vdW-DF3-opt2 predicts that Zr3In(10-10) surface (P63/mmc) (film 10.8 angstroms in thickness) has a work function of 3.64 eV.
DFT (r2SCAN) predicts that BaPb(BO3)2 (R-3) has an energy above hull of 0.0 meV/atom, a cohesive energy of 5.75 eV/atom, a density of 5.59 g/cm³ and a formation energy with spin-orbit coupling of -2.297 eV/atom.
DFT (r2SCAN) predicts that alpha-quartz-type GaAsO4 (P3121) has an isotropic shear modulus of 23.3 GPa, an isotropic Young's modulus of 57.7 GPa, an isotropic Poisson's ratio of 0.236, an elastic constant C11 of 54.0 GPa, an elastic constant C12 of 20.4 GPa and an elastic constant C13 of 23.6 GPa. Experimentally, it has a C11 of 59.3 GPa (by Brillouin spectroscopy, on a single crystal) and a C12 of 21.1 GPa (single crystal, Brillouin spectroscopy).
r2SCAN+rVV10 with HSE06 band edges predicts that a Cu(111) (Fm-3m)/CuBS2(103) (I-42d) stack (remark: this method failed a lab check: a barrier's change between two metals on one substrate) has an electron barrier of 1.10 eV and a hole barrier of 1.64 eV.
r2SCAN+rVV10 predicts that the MnPt(110) (P4/mmm)/ThO2(110) (Fm-3m) interface (remark: this method failed a lab check: work of separation) has a work of separation of 1.62 J/m².
r2SCAN with HSE06 band edges gives Ge vacancy in CaGeO3 (I41/a) (site 4b at 0 0.25 0.62) a unpaired electrons (charge -3) of 1 and a unpaired electrons (charge -4) of 0.00.
DFT (r2SCAN) gives Sr3Ga2O6 (R-3c) (remark: doubtful) a hole mass (harmonic mean over directions) of 3.554 m_e.
DFT (r2SCAN) predicts that AgBiCuO4 (Imma) has a magnetisation of 0.12 T and a spin polarisation at Fermi level of 66 %.
DFT (r2SCAN) predicts that LaAgIn (Imm2) has an absorption of a small sphere in water (400 to 700 nm) of 21 μm²/μm³ and an absorption of a small sphere in water (700 to 1350 nm) of 5.0 μm²/μm³.
hybrid DFT (HSE06) gives Ag substituting for Au (next to 2 Au and 10 Cu) in Au3Cu13 (Amm2) (1 in 6) a substitution energy of 0.40 eV.
r2SCAN and r2SCAN+rVV10 gives Tl3AsS3 (R3m) an electronic permittivity of 8.96, an ionic permittivity of 13.4, a refractive index of 2.99, a birefringence of 0.206, a reflectance below the gap of 0.249 and an electronic polarisability of 32.0 Å³ per formula unit.
r2SCAN+rVV10 with HSE06 band edges predicts that SiO2(101) (I-42d) covered by SrCaSi(100) (Pnma) has a valence offset (film less substrate) of 5.60 eV and a conduction offset (film less substrate) of -1.38 eV.